Computed values

We ran PBEsol on NiLiN (space group P-6m2, hexagonal) and found that its average volume per atom is 12.4 Å3/atom. We ran r2SCAN on fcc Ca and found that its average volume per atom is 43.4 Å3/atom. Experiment gives Ca (Fm-3m) a volume of 43.93 Å³/atom (298 K, diffraction). We ran PBE on MgKAs (space group P4/nmm, tetragonal) and found that its average volume per atom is 27.5 Å3/atom. When Sn2BrF3 (space group P213, cubic) is calculated with r2SCAN, the average volume per atom is 21.8 Å3/atom. We ran PBE on C15 Zn2Zr (space group Fd-3m, cubic) and found that its average volume per atom is 16.9 Å3/atom. Experiment gives it a volume of 16.86 Å³/atom (diffraction). We ran r²SCAN+rVV10 on Bi2PbSe4 (space group R-3m, rhombohedral) and found that its average volume per atom is 29.1 Å3/atom. We ran rigid-ion Morse (force field) on zircon (ZrSiO4) and found that its average volume per atom is 10.9 Å3/atom. In the lab, it shows a volume of 10.91 Å³/atom (diffraction). When rock-salt PbSe (space group Fm-3m, cubic) ((001) in-plane biaxial strain of +1.5%) is calculated with WC, the average volume per atom is 29.1 Å3/atom. Measurements on unstrained PbSe (Fm-3m) find a volume of 28.45 Å³/atom (120 K, diffraction). When InNaGeTe4 (space group I-4, tetragonal) is calculated with r²SCAN+rVV10, the average volume per atom is 34.8 Å3/atom. When Fe2GeO5 (space group I41/amd, tetragonal) is calculated with r2SCAN, the average volume per atom is 12.0 Å3/atom. When AlInP2 (space group P3m1, trigonal) ((0001) in-plane biaxial strain of -0.8%) is calculated with GFN1-xTB (tight binding), the average volume per atom is 23.5 Å3/atom. When CdHg3Te4 (space group P-43m) is calculated with PBEsol, the average volume per atom is 34.5 Å3/atom. When Ta6Cu4Ga3 (space group Pnma) is calculated with r2SCAN, the average volume per atom is 14.9 Å3/atom. We ran PET-OMAD-S+D3(BJ) (machine-learned potential) on AlGaInP3 (space group P3m1, trigonal) and found that its average volume per atom is 21.3 Å3/atom. When LaHTe (space group P-6m2) is calculated with PBE, the average volume per atom is 23.0 Å3/atom. We ran PBE on AlTi2C MAX phase (space group P63/mmc, hexagonal) and found that its average volume per atom is 14.0 Å3/atom.